Computed values

Task: estimate the rev-vdW-DF2 result for Hf3TiS4Se4 (P-3m1) (+1.5% biaxial strain in the (0001) plane).
Answer: average volume per atom 23.1 A^3/atom

Q: What does PBEsol give for TaNbRu2Co2Al2 (P-4m2) (2 + 2 superlattice)?
A: The average volume per atom is 13.7 A^3/atom.

Task: estimate the r2SCAN+rVV10 result for In$_{3}$Zr$_{3}$TiSe$_{8}$ (indium zirconium titanium selenide) (R-3m).
Answer: average volume per atom 25.3 A^3/atom

Q: What does rVV10 give for C$_{10}$H$_{12}$N$_{2}$O$_{8}$S$_{2}$ (P-1) (external pressure of 2 GPa)?
A: The average volume per atom is 9.4 A^3/atom.
Experimentally, C10H12N2O8S2 (P-1) at ambient pressure has a volume of 10.53 Å³/atom (diffraction).

Task: estimate the MACE-MPA-0 (machine-learned potential) result for Ag$_{2}$GeSiTe$_{4}$ (Aem2).
Answer: average volume per atom 33.2 A^3/atom

Task: estimate the r2SCAN+U result for Fe$_{4}$(P$_{4}$O$_{13}$)(PO$_{4}$)(P$_{2}$O$_{7}$) (P-1).
Answer: average volume per atom 12.7 A^3/atom

Task: estimate the r²SCAN result for La$_{2}$ZrO$_{5}$ (lanthanum zirconium oxide) (Pnma).
Answer: average volume per atom 15.7 A^3/atom

Task: estimate the PBEsol result for CF-type CaAl$_{2}$O$_{4}$ (under biaxial strain of +3% in the (001) plane).
Answer: average volume per atom 9.8 A^3/atom
Measurements on unstrained CaAl2O4 (P21/c) find a volume of 12.73 Å³/atom (diffraction).

Task: estimate the HSE06 result for NaCaCoH$_{6}$ (sodium calcium cobalt hydride) (F-43m).
Answer: average volume per atom 9.4 A^3/atom

Task: estimate the r²SCAN result for BaCaHf2O6 (Amm2).
Answer: average volume per atom 14.0 A^3/atom

Task: estimate the PBEsol result for the Pt-Au-Ni-Ga compound PtAuNiGa (P4/mmm) ((2+2) SL).
Answer: average volume per atom 14.1 A^3/atom

Q: What does r2SCAN+rVV10 give for RuSF$_{2}$ (R-3m)?
A: The average volume per atom is 14.0 A^3/atom.

Task: estimate the PBEsol result for Bi$_{2}$O$_{2}$Se (I4/mmm) (external pressure of 10 GPa).
Answer: average volume per atom 16.6 A^3/atom
Experimentally, Bi2O2Se (I4/mmm) at ambient pressure has a volume of 18.49 Å³/atom (diffraction).

Q: What does r2SCAN+U give for Zn$_{2}$Ti$_{3}$O$_{8}$ (zinc titanium oxide) (P4$_{3}$32)?
A: The average volume per atom is 11.3 A^3/atom.

Task: estimate the HSEsol+SOC result for the Mg-Hf-Pt-Zn compound MgHfPtZn (P4$_{2}$/mmc).
Answer: average volume per atom 16.7 A^3/atom

Q: What does r²SCAN give for Y$_{2}$Pt$_{3}$AlSi$_{4}$ (yttrium platinum aluminum silicide) (P-4m2)?
A: The average volume per atom is 17.2 A^3/atom.

Task: estimate the r²SCAN result for Rb$_{2}$TiBrCl$_{5}$ (I4mm) (+1.5% strain applied along the [110] axis).
Answer: average volume per atom 28.7 A^3/atom

Q: What does r2SCAN+rVV10 give for Sr$_{2}$CuAsP (Pmmn)?
A: The average volume per atom is 25.0 A^3/atom.

Q: What does SCAN+rVV10 give for Rb$_{2}$LaScS$_{4}$ (rubidium lanthanum scandium sulfide) (P-3m1)?
A: The average volume per atom is 27.2 A^3/atom.

Task: estimate the r²SCAN result for Ba$_{3}$ZnO$_{4}$ (barium zinc oxide) (Cmmm).
Answer: average volume per atom 19.3 A^3/atom

Task: estimate the r2SCAN+rVV10 result for KAuSe2 (P4/mbm).
Answer: average volume per atom 26.9 A^3/atom
As measured, KAuSe2 (P4/mbm) has a volume of 27.16 Å³/atom (diffraction).

Q: What does PBE0 give for corundum-type Tl$_{2}$O$_{3}$?
A: The average volume per atom is 14.2 A^3/atom.
Experimentally, Tl2O3 (Ia-3) has a volume of 14.62 Å³/atom (diffraction).

Task: estimate the r²SCAN result for Co$_{7}$NiSi$_{16}$ (cobalt nickel silicide) (Fm-3m).
Answer: average volume per atom 12.5 A^3/atom

Task: estimate the r²SCAN result for Ca2Ni3Ge (P63/mmc).
Answer: average volume per atom 15.9 A^3/atom